Within PBE, TaAl in P-3m1 is found to have a D(E) averaged from about 0.2 eV below to about 0.2 eV above EF of 0.607 states/eV per atom and a Fermi velocity averaged over the Fermi surface of 4.190 10⁵ m/s. Within PBEsol, TiMoSiC in P6₃mc (on the lattice of TiMoAlC) is found to have a D(E) averaged from about 0.2 eV below to about 0.2 eV above EF of 0.571 states/eV per atom. NaAlSi (sodium aluminum silicide) in P4/nmm (+2% biaxial strain in the (001) plane) was studied in PBE+D3(BJ), where its D(E) averaged from about 0.2 eV below to about 0.2 eV above EF equals 0.137 states/eV per atom, its total energy per atom referenced to zero strain equals 5.368 meV/atom and its mean in-plane stress (negative in compression) equals 2.112 GPa. The (110) facet of Ti₄CN₃ in P4/mmm (4.3 Å film) was studied in LDA, where its D(E) averaged from about 0.2 eV below to about 0.2 eV above EF equals 0.467 states/eV per atom. AlB2-type TaB₂ in P6/mmm was studied in PBEsol, where its D(E) averaged from about 0.2 eV below to about 0.2 eV above EF equals 0.322 states/eV per atom, its Fermi velocity averaged over the Fermi surface equals 8.924 10⁵ m/s, its VRH shear modulus G equals 214.4 GPa, its Hill Young's modulus EH equals 525.7 GPa, its C11 equals 627.5 GPa and its C12 equals 151.0 GPa. When it is measured, the shear modulus is 228 GPa (powder) and the Young's modulus is 550 GPa. rock-salt LaSb in Fm-3m was studied in LDA (VWN), where its D(E) averaged from about 0.2 eV below to about 0.2 eV above EF equals 0.149 states/eV per atom. Within r2SCAN, α-Ta₂C in P3̄m1 (-1.2% biaxial strain in the (0001) plane) is found to have a D(E) averaged from about 0.2 eV below to about 0.2 eV above EF of 0.222 states/eV per atom, an isotropically averaged Drude plasma energy of 3.862 eV, an intraband plasma energy for polarisation parallel to the basal plane of 3.729 eV, an ωp ∥ c of 4.115 eV, a directionally averaged resistivity–mean free path product of 22.24 10⁻¹⁶ Ω m² and a basal-plane ρλ of 23.53 10⁻¹⁶ Ω m². NiAs-type RhTe was studied in PBEsol, where its D(E) averaged from about 0.2 eV below to about 0.2 eV above EF equals 0.612 states/eV per atom, its Fermi velocity averaged over the Fermi surface equals 5.149 10⁵ m/s, its VRH shear modulus G equals 40.53 GPa, its Hill Young's modulus EH equals 111.3 GPa, its C11 equals 197.3 GPa and its C12 equals 127.1 GPa. hexagonal NbB₂ (+2% uniaxial strain along [11-20]) was studied in PBEsol, where its D(E) averaged from about 0.2 eV below to about 0.2 eV above EF equals 0.330 states/eV per atom, its Fermi velocity averaged over the Fermi surface equals 8.188 10⁵ m/s, its isotropically averaged Drude plasma energy equals 8.304 eV, its directionally averaged resistivity–mean free path product equals 6.337 10⁻¹⁶ Ω m², its total energy per atom referenced to zero strain equals 5.939 meV/atom and its uniaxial normal stress (compression negative) equals 10.24 GPa. Within WC, tetragonal LaC₂ in I4/mmm (-1.2% biaxial strain in the (001) plane) is found to have a D(E) averaged from about 0.2 eV below to about 0.2 eV above EF of 0.324 states/eV per atom, a Fermi velocity averaged over the Fermi surface of 7.632 10⁵ m/s, a total energy per atom referenced to zero strain of 3.560 meV/atom and a mean in-plane stress (negative in compression) of -2.935 GPa. Within r2SCAN, Au in Fm3̄m (at 3 GPa) is found to have a D(E) averaged from about 0.2 eV below to about 0.2 eV above EF of 0.268 states/eV per atom and a Fermi velocity averaged over the Fermi surface of 14.34 10⁵ m/s. YB₆ (yttrium boride) in Pm3̄m was studied in LAK, where its D(E) averaged from about 0.2 eV below to about 0.2 eV above EF equals 0.117 states/eV per atom. Within vdW-DF2, Nb3Sb in Pm-3n (remark: doubtful) is found to have a D(E) averaged from about 0.2 eV below to about 0.2 eV above EF of 0.482 states/eV per atom. Within PBE, the Cu-Ta-W compound CuTaW₂ in P4mm is found to have a D(E) averaged from about 0.2 eV below to about 0.2 eV above EF of 0.437 states/eV per atom and a Fermi velocity averaged over the Fermi surface of 3.878 10⁵ m/s. δ′-NbN in P6₃/mmc (at 8 GPa) was studied in PBEsol, where its D(E) averaged from about 0.2 eV below to about 0.2 eV above EF equals 0.195 states/eV per atom, its Fermi velocity averaged over the Fermi surface equals 4.896 10⁵ m/s, its isotropically averaged Drude plasma energy equals 3.572 eV, its intraband plasma energy for polarisation parallel to the basal plane equals 3.333 eV, its ωp ∥ c equals 4.007 eV and its directionally averaged resistivity–mean free path product equals 20.23 10⁻¹⁶ Ω m². In the lab, NbN (Fm-3m) shows a plasma energy of 7.17 eV (film, 295 K, Drude-Lorentz fit to published optical spectra), a plasma energy of 8.89 eV (film, Drude-Lorentz fit to a published dielectric function) and a plasma energy of 9.15 eV (film, Drude-Lorentz fit to a published dielectric function). Within LDA, full-Heusler LuPd₂Sn is found to have a D(E) averaged from about 0.2 eV below to about 0.2 eV above EF of 0.433 states/eV per atom and a Fermi velocity averaged over the Fermi surface of 5.663 10⁵ m/s. Within PBE, RuCuAl2 in P4/mmm is found to have a D(E) averaged from about 0.2 eV below to about 0.2 eV above EF of 0.300 states/eV per atom and a Fermi velocity averaged over the Fermi surface of 6.565 10⁵ m/s. Hg2S in Pn-3m was studied in SCAN (remark: doubtful), where its D(E) averaged from about 0.2 eV below to about 0.2 eV above EF equals 0.693 states/eV per atom. Within PBEsol, SnGe in F-43m (-3% biaxial strain in the (001) plane) is found to have a D(E) averaged from about 0.2 eV below to about 0.2 eV above EF of 0.046 states/eV per atom, a VRH shear modulus G of 30.97 GPa, a Hill Young's modulus EH of 79.63 GPa, a total energy per atom referenced to zero strain of 15.41 meV/atom, a mean in-plane stress (negative in compression) of -2.894 GPa and a νH of 0.286. ZrTiSi₄ (zirconium titanium silicide) in F222 was studied in PBE, where its D(E) averaged from about 0.2 eV below to about 0.2 eV above EF equals 0.363 states/eV per atom. L11 NiCu was studied in r2SCAN, where its D(E) averaged from about 0.2 eV below to about 0.2 eV above EF equals 0.796 states/eV per atom and its Fermi velocity averaged over the Fermi surface equals 3.709 10⁵ m/s. the Mo-V compound MoV₂ in Fd3̄m was studied in PBEsol, where its D(E) averaged from about 0.2 eV below to about 0.2 eV above EF equals 0.620 states/eV per atom, its VRH shear modulus G equals 81.02 GPa, its Hill Young's modulus EH equals 217.5 GPa, its C11 equals 343.7 GPa, its C12 equals 172.4 GPa and its C44 equals 78.07 GPa. B2 RhAl in Pm3̄m was studied in PBEsol, where its D(E) averaged from about 0.2 eV below to about 0.2 eV above EF equals 0.259 states/eV per atom, its Fermi velocity averaged over the Fermi surface equals 5.251 10⁵ m/s, its isotropically averaged Drude plasma energy equals 4.923 eV and its directionally averaged resistivity–mean free path product equals 16.99 10⁻¹⁶ Ω m². Within PBEsol, Ir₂ZnSi₂ (iridium zinc silicide) in P3̄m1 is found to have a D(E) averaged from about 0.2 eV below to about 0.2 eV above EF of 0.316 states/eV per atom.